Computed values

At the r²SCAN level, orthorhombic La₂Au₃In in Fmmm shows an energy above the hull (EAH) of 41 meV atom⁻¹, an energy of cohesion of 4.26 eV/atom, an electronic DOS g(EF) of 0.67 per eV per atom, an unenhanced Sommerfeld coefficient γ of 9.48 mJ/(mol K²), a crystal density of 10.95 g cm⁻³ and a formation energy with SOC of -0.853 eV/atom.
According to r²SCAN, monoclinic TiCoPd in C2/m has an energy above the hull (EAH) of 51 meV atom⁻¹, an energy of cohesion of 4.93 eV/atom, an electronic DOS g(EF) of 0.67 per eV per atom, an unenhanced Sommerfeld coefficient γ of 4.71 mJ/(mol K²) and a crystal density of 8.50 g cm⁻³.
According to r²SCAN, orthorhombic MgGa₃Al in Cmce has an energy above the hull (EAH) of 112 meV atom⁻¹, an energy of cohesion of 2.75 eV/atom, an electronic DOS g(EF) of 0.31 per eV per atom, an unenhanced Sommerfeld coefficient γ of 3.70 mJ/(mol K²) and a crystal density of 4.72 g cm⁻³.
At the r²SCAN level, YCo2In5 in Immm shows an energy above the hull (EAH) of 197 meV atom⁻¹, an energy of cohesion of 3.27 eV/atom, an electronic DOS g(EF) of 0.47 per eV per atom, an unenhanced Sommerfeld coefficient γ of 8.96 mJ/(mol K²) and a crystal density of 7.71 g cm⁻³.
According to r²SCAN, Hf4AuSi4 in C2/m has an energy above the hull (EAH) of 12 meV atom⁻¹, an energy of cohesion of 6.05 eV/atom, an electronic DOS g(EF) of 0.36 per eV per atom, an unenhanced Sommerfeld coefficient γ of 7.65 mJ/(mol K²), a crystal density of 11.12 g cm⁻³ and a formation energy with SOC of -0.773 eV/atom.
According to r²SCAN, tetragonal Ti₂Ru₅GaB₂ in P4/mbm has an energy above the hull (EAH) of 0.0 meV atom⁻¹, an energy of cohesion of 6.23 eV/atom, an electronic DOS g(EF) of 0.53 per eV per atom, an unenhanced Sommerfeld coefficient γ of 12.5 mJ/(mol K²) and a crystal density of 9.23 g cm⁻³.
At the r²SCAN level, monoclinic Sr₃RhZn₃ in C2/m shows an energy above the hull (EAH) of 20 meV atom⁻¹, an energy of cohesion of 2.48 eV/atom, an electronic DOS g(EF) of 0.62 per eV per atom, an unenhanced Sommerfeld coefficient γ of 10.29 mJ/(mol K²) and a crystal density of 4.91 g cm⁻³.
At the r2SCAN+rVV10 level, tetragonal LaGaBi₂ in P4/mmm shows an energy above the hull (EAH) of 125 meV atom⁻¹, an energy of cohesion of 3.66 eV/atom, an electronic DOS g(EF) of 0.56 per eV per atom, an unenhanced Sommerfeld coefficient γ of 5.32 mJ/(mol K²), a crystal density of 9.26 g cm⁻³ and a formation energy with SOC of -0.569 eV/atom.
According to r²SCAN, tetragonal SrAg₆Ge₂ in P4/mmm has an energy above the hull (EAH) of 29 meV atom⁻¹, an energy of cohesion of 3.15 eV/atom, an electronic DOS g(EF) of 0.29 per eV per atom, an unenhanced Sommerfeld coefficient γ of 6.12 mJ/(mol K²) and a crystal density of 8.23 g cm⁻³.
At the r²SCAN level, Ca3Zn2Si2 in C2/m shows an energy above the hull (EAH) of 71 meV atom⁻¹, an energy of cohesion of 3.08 eV/atom, an electronic DOS g(EF) of 0.41 per eV per atom, an unenhanced Sommerfeld coefficient γ of 6.72 mJ/(mol K²) and a crystal density of 3.19 g cm⁻³.
According to r²SCAN, tetragonal YbCuAs₂ in P4/nmm has an energy above the hull (EAH) of 0.0 meV atom⁻¹, an energy of cohesion of 3.70 eV/atom, an electronic DOS g(EF) of 0.79 per eV per atom, an unenhanced Sommerfeld coefficient γ of 7.44 mJ/(mol K²), a crystal density of 8.68 g cm⁻³ and a formation energy with SOC of -0.807 eV/atom.
According to r²SCAN, orthorhombic TaV₅Mn₆ in Cmmm has an energy above the hull (EAH) of 44 meV atom⁻¹, an energy of cohesion of 4.39 eV/atom, an electronic DOS g(EF) of 0.59 per eV per atom, an unenhanced Sommerfeld coefficient γ of 16.6 mJ/(mol K²), a crystal density of 7.86 g cm⁻³ and a formation energy with SOC of -0.166 eV/atom.
At the r²SCAN level, La10Sn3Bi3 in P-62m shows an energy above the hull (EAH) of 3 meV atom⁻¹, an energy of cohesion of 4.42 eV/atom, an electronic DOS g(EF) of 0.59 per eV per atom, an unenhanced Sommerfeld coefficient γ of 22.4 mJ/(mol K²), a crystal density of 7.08 g cm⁻³ and a formation energy with SOC of -0.910 eV/atom.
According to r²SCAN, orthorhombic Ni₃ZnB in Pmma has an energy above the hull (EAH) of 81 meV atom⁻¹, an energy of cohesion of 4.52 eV/atom, an electronic DOS g(EF) of 0.40 per eV per atom, an unenhanced Sommerfeld coefficient γ of 4.75 mJ/(mol K²) and a crystal density of 8.46 g cm⁻³.
According to r²SCAN, Ca2MgAg3Sn4 in P-4m2 has an energy above the hull (EAH) of 42 meV atom⁻¹, an energy of cohesion of 3.10 eV/atom, an electronic DOS g(EF) of 0.32 per eV per atom, an unenhanced Sommerfeld coefficient γ of 7.5 mJ/(mol K²), a crystal density of 6.10 g cm⁻³ and a formation energy with SOC of -0.345 eV/atom.
According to r²SCAN, orthorhombic Co₅NiPt₆ in Immm has an energy above the hull (EAH) of 3 meV atom⁻¹, an energy of cohesion of 5.33 eV/atom, an electronic DOS g(EF) of 0.74 per eV per atom, an unenhanced Sommerfeld coefficient γ of 21.0 mJ/(mol K²), a crystal density of 15.79 g cm⁻³ and a formation energy with SOC of -0.125 eV/atom.
At the r²SCAN level, hexagonal TaReSi in P6̄2m shows an energy above the hull (EAH) of 22 meV atom⁻¹, an energy of cohesion of 7.25 eV/atom, an electronic DOS g(EF) of 0.73 per eV per atom, an unenhanced Sommerfeld coefficient γ of 5.16 mJ/(mol K²), a crystal density of 14.84 g cm⁻³ and a formation energy with SOC of -0.510 eV/atom. Experimentally, TaReSi (Ima2) has a Sommerfeld coefficient of 5.37 mJ/(mol K²) (below 15 K, from the heat capacity, on a polycrystal).
According to r²SCAN, orthorhombic Ca₃Rh₂Sn₇ in Cmmm has an energy above the hull (EAH) of 64 meV atom⁻¹, an energy of cohesion of 3.87 eV/atom, an electronic DOS g(EF) of 0.47 per eV per atom, an unenhanced Sommerfeld coefficient γ of 13.4 mJ/(mol K²), a crystal density of 6.37 g cm⁻³ and a formation energy with SOC of -0.544 eV/atom.
At the r²SCAN level, orthorhombic ErPdP in Pnma shows an energy above the hull (EAH) of 0.0 meV atom⁻¹, an electronic DOS g(EF) of 0.02 per eV per atom, an unenhanced Sommerfeld coefficient γ of 0.15 mJ/(mol K²) and a crystal density of 9.67 g cm⁻³.
At the r²SCAN level, La6Ni3Ag in P21/m shows an energy above the hull (EAH) of 61 meV atom⁻¹, an energy of cohesion of 4.22 eV/atom, an electronic DOS g(EF) of 0.90 per eV per atom, an unenhanced Sommerfeld coefficient γ of 21.3 mJ/(mol K²) and a crystal density of 6.46 g cm⁻³.
At the r2SCAN+rVV10 level, CrSnSe3 in P21/m shows an energy above the hull (EAH) of 39 meV atom⁻¹, an energy of cohesion of 3.67 eV/atom, an electronic DOS g(EF) of 0.17 per eV per atom, an unenhanced Sommerfeld coefficient γ of 2.00 mJ/(mol K²), a crystal density of 5.78 g cm⁻³ and a formation energy with SOC of -0.604 eV/atom.
According to r²SCAN, SrScIrO6 in P312 has an energy above the hull (EAH) of 92 meV atom⁻¹, an energy of cohesion of 5.41 eV/atom, an electronic DOS g(EF) of 0.52 per eV per atom, an unenhanced Sommerfeld coefficient γ of 10.89 mJ/(mol K²), a crystal density of 5.44 g cm⁻³ and a formation energy with SOC of -2.090 eV/atom.
At the r²SCAN level, monoclinic Sr₃CaAu in Cm shows an energy above the hull (EAH) of 16 meV atom⁻¹, an energy of cohesion of 2.54 eV/atom, an electronic DOS g(EF) of 0.88 per eV per atom, an unenhanced Sommerfeld coefficient γ of 10.35 mJ/(mol K²), a crystal density of 3.89 g cm⁻³ and a formation energy with SOC of -0.364 eV/atom.
According to r²SCAN, Sr2CaPt7Si2 in R-3m has an energy above the hull (EAH) of 10 meV atom⁻¹, an energy of cohesion of 5.56 eV/atom, an electronic DOS g(EF) of 0.33 per eV per atom, an unenhanced Sommerfeld coefficient γ of 9.4 mJ/(mol K²), a crystal density of 12.12 g cm⁻³ and a formation energy with SOC of -0.965 eV/atom.
At the r²SCAN level, monoclinic Ca₄NiCu in C2/c shows an energy above the hull (EAH) of 83 meV atom⁻¹, an energy of cohesion of 2.81 eV/atom, an electronic DOS g(EF) of 0.57 per eV per atom, an unenhanced Sommerfeld coefficient γ of 8.04 mJ/(mol K²) and a crystal density of 2.77 g cm⁻³.
At the r²SCAN level, BaMg7Zn5 in Imm2 shows an energy above the hull (EAH) of 34 meV atom⁻¹, an energy of cohesion of 1.76 eV/atom, an electronic DOS g(EF) of 0.34 per eV per atom, an unenhanced Sommerfeld coefficient γ of 10.3 mJ/(mol K²) and a crystal density of 3.95 g cm⁻³.
According to r²SCAN, tetragonal YMnSiN in P4/nmm has an energy above the hull (EAH) of 103 meV atom⁻¹, an energy of cohesion of 5.25 eV/atom, an electronic DOS g(EF) of 0.42 per eV per atom, an unenhanced Sommerfeld coefficient γ of 3.96 mJ/(mol K²) and a crystal density of 5.43 g cm⁻³.
According to r²SCAN, monoclinic Cu₅Au₄Zn₂ in P2/m has an energy above the hull (EAH) of 81 meV atom⁻¹, an energy of cohesion of 3.32 eV/atom, an electronic DOS g(EF) of 0.28 per eV per atom, an unenhanced Sommerfeld coefficient γ of 7.3 mJ/(mol K²), a crystal density of 12.99 g cm⁻³ and a formation energy with SOC of -0.047 eV/atom.
At the r²SCAN level, monoclinic Sc₂Fe₃Si₄ in P2₁/c shows an energy above the hull (EAH) of 104 meV atom⁻¹, an energy of cohesion of 5.00 eV/atom, an electronic DOS g(EF) of 0.47 per eV per atom, an unenhanced Sommerfeld coefficient γ of 10.08 mJ/(mol K²) and a crystal density of 5.01 g cm⁻³.
At the r²SCAN level, orthorhombic MnAu₁₄Zn in Amm2 shows an energy above the hull (EAH) of 35 meV atom⁻¹, an energy of cohesion of 3.35 eV/atom, an electronic DOS g(EF) of 0.31 per eV per atom, an unenhanced Sommerfeld coefficient γ of 11.5 mJ/(mol K²), a crystal density of 17.32 g cm⁻³ and a formation energy with SOC of -0.068 eV/atom.
According to r²SCAN, ScZr2Ru in Immm has an energy above the hull (EAH) of 19 meV atom⁻¹, an energy of cohesion of 5.79 eV/atom, an electronic DOS g(EF) of 0.62 per eV per atom, an unenhanced Sommerfeld coefficient γ of 5.80 mJ/(mol K²) and a crystal density of 6.70 g cm⁻³.
According to r²SCAN, Mg14HfCu in Amm2 has an energy above the hull (EAH) of 85 meV atom⁻¹, an energy of cohesion of 2.08 eV/atom, an electronic DOS g(EF) of 0.39 per eV per atom, an unenhanced Sommerfeld coefficient γ of 14.9 mJ/(mol K²), a crystal density of 2.83 g cm⁻³ and a formation energy with SOC of 0.062 eV/atom.